{"compound": "Hf4GaN2", "space_group": "#63", "method": "r2SCAN", "resistivity times mean free path along worst axis [×10⁻¹⁶ Ω m²]": 37.8}
{"compound": "La2Pt4P3", "space_group": "I-4m2", "method": "r2SCAN", "unscreened plasma energy of free electrons [eV]": 2.81, "least unscreened plasma energy over polarisations [eV]": 1.62, "lowest plasmon [eV]": 14.21, "sunlight absorbed by an opaque piece [%]": 53, "daylight through a 10 nm film [%]": 32, "width of hyperbolic range [eV]": 0.04}
{"compound": "LaRuPtGa2", "space_group": "#129", "method": "r2SCAN", "calculated band gap with spin-orbit coupling [eV]": 0.00}
{"compound": "Rh8Ir2Pt", "space_group": "#12", "method": "r2SCAN", "states at the Fermi level per eV per atom of its element (Rh 4d)": 1.18, "states at the Fermi level per eV per atom of its element (Ir 5d)": 0.93, "states at the Fermi level per eV per atom of its element (Pt 5d)": 0.80}
{"compound": "LaThSe4Cl4", "space_group": "C2", "method": "rVV10", "formation energy [eV/atom]": -1.70}
{"compound": "InSe3", "space_group": "P1", "system": "As on Se's site, site 1a at 0.98 0.73 0.35", "method": "DD-RSH-CAM", "remark": "further charges may be stable", "transition level above valence band (0/-1) [eV]": 0.51, "transition level below conduction band (0/-1) [eV]": 1.08}
{"compound": "Pb3O4", "space_group": "#55", "method": "r2SCAN", "nearest neighbours (Pb–O) [Å]": 2.16}
{"compound": "FrPbCO3F (11-20) surface", "space_group": "#187", "system": "5.4 Å thick layer", "method": "r2SCAN", "surface energy [J/m2]": 0.18}
{"compound": "ZrRhSb", "space_group": "F-43m", "system": "holes", "method": "HSE06+SOC", "Seebeck coefficient at 900 K (doping 1e+18 per cm³) [μV/K]": 683, "Seebeck coefficient at 900 K (doping 1e+19 per cm³) [μV/K]": 486, "Seebeck coefficient at 900 K (doping 1e+20 per cm³) [μV/K]": 294, "Seebeck coefficient at 900 K (doping 1e+21 per cm³) [μV/K]": 138}
{"compound": "K2HgSnSe4", "space_group": "#121", "method": "PBEsol", "volume [Å³/atom]": 28.0, "lab value": "volume 28.27 Å³/atom (diffraction)"}
{"compound": "Na2MgCrH6", "space_group": "#123", "method": "r2SCAN", "states at the Fermi level per eV per atom of its element (Cr 3d)": 0.39, "states at the Fermi level per eV per atom of its element (H 1s)": 0.022}
{"compound": "Ca2Ir3Ga5", "space_group": "#72", "method": "r2SCAN", "field gradient Vzz (Ca) [×10²¹ V/m²]": 2.19, "field gradient's asymmetry (Ca)": 0.45, "quadrupole coupling size (Ca) [MHz]": 2.16, "highest NQR line (Ca) [MHz]": 0.453}
{"compound": "Ag2Cr3SbS8", "space_group": "#166", "method": "r2SCAN", "mean on site force constant (Ag) [N/m]": 67, "mean on site force constant (Cr) [N/m]": 181, "mean on site force constant (Sb) [N/m]": 190, "mean on site force constant (S) [N/m]": 143}
{"compound": "CuPd3O8", "space_group": "#12", "method": "r²SCAN+rVV10", "hole mass (along b) [m_e]": 1.4, "hole mass (at 21° from the normal to the ab plane) [m_e]": 1.6, "hole mass (along [10−1]) [m_e]": 7.2}
{"compound": "MgZnO2 (010) surface", "space_group": "#33", "system": "outermost layer MgZnO2, subsurface MgZnO2, pattern: 2 of 2 that end so", "method": "r2SCAN", "surface energy [J/m2]": 1.35}
{"compound": "YV2Si2", "space_group": "#139", "method": "r2SCAN", "reflectance (450 nm) [%]": 50, "reflectance (550 nm) [%]": 51, "reflectance (633 nm) [%]": 55, "reflectance (650 nm) [%]": 55}
{"compound": "TeSe4", "space_group": "#9", "method": "r²SCAN+rVV10", "mean electron effective mass [m_e]": 1.50}
{"compound": "CuCo2(PO4)2", "space_group": "P-1", "method": "r²SCAN+U and HSE06", "static dielectric constant": 6.8}
{"compound": "galena (PbS)", "space_group": "#225", "system": "structure relaxed with r2SCAN+rVV10", "method": "G0W0 and the Wannier-Mott model, for the lowest exciton, which may be dark or indirect", "remark": "with the binding by the Wannier–Mott model", "calculated optical gap [eV]": 0.91, "lab value": "band gap 0.41 eV (powder, diffuse reflectance)"}
{"compound": "LaRuIrP2", "space_group": "#129", "system": "neutral vacancy on the ruthenium sublattice (V_Ru), 30-atom cell, μi = μi(pure element)", "method": "r2SCAN", "formation energy [eV]": 1.82}
{"compound": "La5Mg4In", "space_group": "P4/mmm", "method": "r2SCAN", "field gradient Vzz (In) [×10²¹ V/m²]": -7.01, "field gradient's asymmetry (In)": 0.00, "quadrupole coupling size (In) [MHz]": 131, "highest NQR line (In) [MHz]": 21.8}
{"compound": "MgPd5P", "space_group": "#123", "method": "r2SCAN", "plasma energy [eV]": 4.2, "root mean square Fermi speed [×10⁶ m/s]": 0.63, "coupling weighted logarithmic mean phonon energy [meV]": 16, "coupling weighted root mean square phonon energy [meV]": 22, "lambda times mean square phonon energy [meV²]": 83, "phonon energy below which half of lambda lies [meV]": 16}
{"compound": "Hf2VPt", "space_group": "#123", "method": "r2SCAN", "bulk modulus [GPa]": 167}
{"compound": "YMgIr4", "space_group": "#216", "method": "r2SCAN", "shear modulus [GPa]": 57.0, "Young's modulus [GPa]": 157, "Poisson ratio": 0.38, "density [g/cm³]": 14.3, "hydrostatic bulk modulus [GPa]": 211, "universal anisotropy index": 2.0}
{"compound": "Mg2Ge3O8", "space_group": "#12", "system": "antimony incorporated on the germanium sublattice (Sb_Ge), Wyck. 4h, x/a = 0, y/b = 0.26, z/c = 0.5", "method": "DD-RSH-CAM", "transition level above valence band (+1/-1) [eV]": 6.15, "transition level below conduction band (+1/-1) [eV]": 1.06}
{"compound": "BaLaCuTe2Se", "space_group": "#63", "method": "HSE06+SOC", "undoped Seebeck coefficient (a, 600 K) [μV/K]": -255, "undoped Seebeck coefficient (a, 900 K) [μV/K]": -201, "undoped Seebeck coefficient (b, 900 K) [μV/K]": -49, "undoped Seebeck coefficient (c, 600 K) [μV/K]": -384, "undoped Seebeck coefficient (c, 900 K) [μV/K]": -314}
{"compound": "Rb4SiTe4", "space_group": "#137", "method": "r²SCAN+SOC", "valence spin splitting [meV]": 0.00, "valence spin splitting coefficient α [eV Å]": 0.00, "conduction spin splitting [meV]": 0.00, "conduction spin splitting coefficient α [eV Å]": 0.00}
{"compound": "SrRu2O6", "space_group": "P63/mcm", "method": "r2SCAN", "bulk modulus [GPa]": 105}
{"compound": "RbLuO2(10-14) [R-3m]/barium titanate (210) [P4mm] heterostructure", "method": "r²SCAN+rVV10 with HSE06 band edges", "valence offset (film less substrate) [eV]": 0.67, "conduction offset (film less substrate) [eV]": 2.55}
{"compound": "CaTi2O5", "space_group": "Cmcm", "method": "r2SCAN", "highest polar longitudinal frequency [cm-1]": 1046}
{"compound": "TiNi9Si2", "space_group": "P4/mmm", "method": "r2SCAN", "formation energy [eV/atom]": -0.44}
{"compound": "YbMoO4Cl", "space_group": "#2", "system": "for T = 300 K", "method": "r2SCAN", "lattice thermal conductivity [W/(m K)]": 2.6, "isotopically pure lattice thermal conductivity [W/(m K)]": 2.6, "lattice thermal conductivity in 100 nm grains [W/(m K)]": 2.0, "lattice thermal diffusivity [mm²/s]": 1.3, "isochoric heat capacity [MJ/(m³ K)]": 1.94, "heat capacity weighted anharmonic linewidth percent of frequency": 2.9}